[DFT-HSE06] ZnNiTiO4 [#74]: theoretical direct gap E_g^dir = 2.98 eV
[DFT-HSE06] BaB4O7 [Pnma]: theoretical direct gap E_g^dir = 8.54 eV
[DFT-HSE06] Li3NbO4 [I-43m]: theoretical direct gap E_g^dir = 5.50 eV
[DFT-HSE06] chalcopyrite CuGaS2: theoretical direct gap E_g^dir = 2.15 eV, density = 4.32 g/cm3, decomposition energy (negative if stable) = -103 meV/atom; vs experiment: band gap = 2.43 eV (chalcopyrite), density = 4.35 g/cm³ (chalcopyrite)
[DFT-HSE06] Sr2CdBiAs [#36]: theoretical direct gap E_g^dir = 0.76 eV, theoretical band gap with SOC = 0.41 eV, theoretical E_g^dir (with SOC) = 0.41 eV
[DFT-HSE06] CoF3 [#140]: theoretical direct gap E_g^dir = 4.16 eV
[DFT-HSE06] KAuPSeS2 [C2/m]: theoretical direct gap E_g^dir = 2.25 eV, theoretical band gap with SOC = 2.12 eV, theoretical E_g^dir (with SOC) = 2.16 eV
[DFT-HSE06] C26H38N4NiO4 [#2]: theoretical direct gap E_g^dir = 3.13 eV
[DFT-r2SCAN] Na3Er2PuS6 [#12] (remark: 4f levels left out): theoretical direct gap E_g^dir = 1.01 eV, theoretical band gap with SOC = 0.89 eV
[r²SCAN+rVV10] La4O5 [#164]: theoretical direct gap E_g^dir = 0.48 eV
[DFT-HSE06] weberite-type Sm3TaO7 [#63] (remark: 4f levels left out): theoretical direct gap E_g^dir = 5.43 eV
[DFT-HSE06] Sr2NF [#141]: theoretical direct gap E_g^dir = 2.10 eV, theoretical band gap with SOC = 2.00 eV